First-principles data

Q: What does r2SCAN give for cubic As2Br3Zn4 (Pa-3) (temperature: 300)?
A: The lattice thermal conductivity along the c axis at 300 K (BTE, r2SCAN) is 0.95 W m-1 K-1.

Task: estimate the r2SCAN result for CaMgAg5 (I-4m2).
Answer: volume per atom 19.8 Å3/atom

Q: What does HSE06+BSE give for monoclinic AlCl6In (C2) (+1% biaxial strain in the (001) plane)?
A: The binding energy Eb of the lowest-energy direct exciton is 1.314 eV, the E_opt (first bright exciton) is 4.197 eV and the index of refraction at 589 nm (excitons included) is 1.940.

Q: What does r2SCAN give for anatase HfO2 (I41/amd) (remark: without LO-TO splitting)?
A: The highest optical phonon frequency at Γ is 655 1/cm.
In the lab, HfO2 (monoclinic, P21/c) shows a highest zone-centre phonon of 774 cm⁻¹ (highest Raman-active mode, Raman spectroscopy).

Task: estimate the r²SCAN+rVV10 shifted to the HSE06 gap result for rhombohedral Cl8In3MgNa3 (R-3m).
Answer: ordinary index no at 589 nm (E ⊥ c) 1.97 and n (E ∥ c, λ = 589 nm) 1.98

Task: estimate the r2SCAN result for tetragonal AuPdSn4 (P4/mmm).
Answer: shear modulus G 11.2 GPa, E 32.1 GPa, Poisson's ratio ν 0.43, density 8.94 g/cc, hydrostatic bulk modulus 79.8 GPa and universal anisotropy index A^U 1.2

Task: estimate the r2SCAN result for cubic InIr2Zn (Fm-3m).
Answer: L* (CIELAB colour) 75, a* value -3, b* 2 and chroma C* 3

Q: What does r²SCAN + SOC give for electrons in the conduction band of cubic IrPSr (P213) (remark: The undoped crystal's own electrons and holes change the coefficient by 10 μV/K or more up to 10²¹ per cm³ at 300 K, up to 10²¹ at 600 K and up to 10²¹ at 900 K, and the second set's often at heavier doping and lower temperature too. Those values, of which some even have their sign reversed, hang on the overlap, and on giving electrons and holes the same relaxation time. r2SCAN can close a real gap. HSE06 gives these bands no gap)?
A: The Seebeck coefficient (1e+18 cm⁻³ doping, 600 K) is 6 μV K⁻¹, the Seebeck coefficient (1e+19 cm⁻³ doping, 600 K) is 6 μV K⁻¹, the Seebeck coefficient (1e+20 cm⁻³ doping, 600 K) is 6 μV K⁻¹ and the Seebeck coefficient (1e+21 cm⁻³ doping, 600 K) is 5 μV K⁻¹.

Q: What does r²SCAN, from the Fermi surface give for tetragonal AuNb (P4/nmm)?
A: The ⟨ħω_p⟩ is 3.18 eV.

Q: What does PBEsol give for monoclinic CdMg2Se4Zn (Cm) (+0.8% biaxial strain in the (001) plane)?
A: The volume per atom is 25.8 Å3/atom.

Q: What does r2SCAN give for Sc2SnP (Cmcm) (remark: metallic, and in good metals electrons carry most of the heat)?
A: The Pugh ratio (K/G) is 1.69, the longitudinal speed of sound is 5.71 km s⁻¹, the shear wave velocity is 3.28 km s⁻¹, the mean acoustic wave velocity is 3.64 km s⁻¹, the characteristic Debye temperature Θ is 390 K and the minimum phonon thermal conductivity is 0.88 W m-1 K-1.

Q: What does PBE0 give for a nearest-neighbor Zr_In–C_O pair in bixbyite In2O3 (remark: C_O–Zr_In(+2) has rearranged away from the named sites)?
A: The metastable triple donor level (+3/+2) above Ev is 2.29 eV and the metastable double donor level (+2/+1) above Ev is 2.91 eV.

Q: What does r2SCAN give for MgHfIrAl (F-43m)?
A: The static εr is 33.3.

Task: estimate the r2SCAN result for orthorhombic Ge5Ir3La2 (Ibam).
Answer: density 10.67 g/cc, formation energy with respect to competing phases -11 meV atom⁻¹, cohesive energy per atom 5.70 eV per atom and DOS at the Fermi level 0.36 per eV per atom

Q: What does r²SCAN+rVV10 give for monoclinic Cl8Sn2U (C2/m)?
A: The nearest-neighbour bond length d(Sn–Cl) is 2.58 Å and the nearest-neighbour bond length d(U–Cl) is 2.59 Å.

Q: What does r2SCAN give for Hf2CoSb (P21/m)?
A: The volume per atom is 19.2 Å3/atom.

Task: estimate the r2SCAN result for tetragonal GaZr3 (I4/mmm).
Answer: free-carrier plasma frequency 3.87 eV, square root of the mean-square Fermi velocity 3.79 ×10⁵ m/s, ρλ 13.5 ×10⁻¹⁶ Ω m², lowest plasma frequency ωp 2.62 eV, maximum plasma frequency 4.36 eV and best-axis ρλ 11.0 ×10⁻¹⁶ Ω m²

Q: What does r2SCAN give for AlVO4 (P2/c)?
A: The density is 4.32 g/cc.

Q: What does HSE06 give for Ba2HfS4 (I4/mmm) (-1.5% biaxial strain in the (001) plane)?
A: The calculated energy gap is 1.44 eV.

Q: What does r2SCAN give for VCoPt2 (P4/mmm)?
A: The absorption cross section per unit volume of a small sphere in water from 400 to 700 nm is 8.7 μm²/μm³ and the absorption cross section per unit volume of a small sphere in water from 700 to 1350 nm is 2.9 μm²/μm³.

Task: estimate the r²SCAN+rVV10 result for the bcc Na(110)/hexagonal AlN(11-20) interface.
Answer: shortest interatomic distance across the interface 2.33 Å and interfacial dipole -0.507 eV

Task: estimate the r2SCAN result for NaBa2TlI6 (R3).
Answer: electron band mass 0.96 m_0

Task: estimate the r²SCAN + SOC result for tetragonal BeCdGe2P4 (I-4).
Answer: magnitude of the valence-band spin splitting 0.00 meV and conduction-band spin splitting 0.00 meV

Q: What does r²SCANh give for rutile-type F2Mn?
A: The modulus of elasticity in shear (isotropic) is 30.5 GPa, the Young's modulus (isotropic average) is 82.9 GPa, the polycrystalline Poisson's ratio ν is 0.360, the C11 is 111 GPa, the C12 is 90.6 GPa and the C13 is 80.4 GPa.
Experiment gives it a shear modulus of 30.84 GPa (rutile, 298 K, Hill average from single-crystal elastic constants, resonance), a Poisson's ratio of 0.349 (rutile, 293 K, Hill average of single-crystal constants, pulse ultrasonic), a C11 of 101.9 GPa (295 K, average of earlier room-temperature measurements), a C12 of 81.6 GPa (rutile, single crystal, ultrasonic light diffraction) and a C13 of 72.6 GPa (single crystal, 200 K, ultrasonic velocity).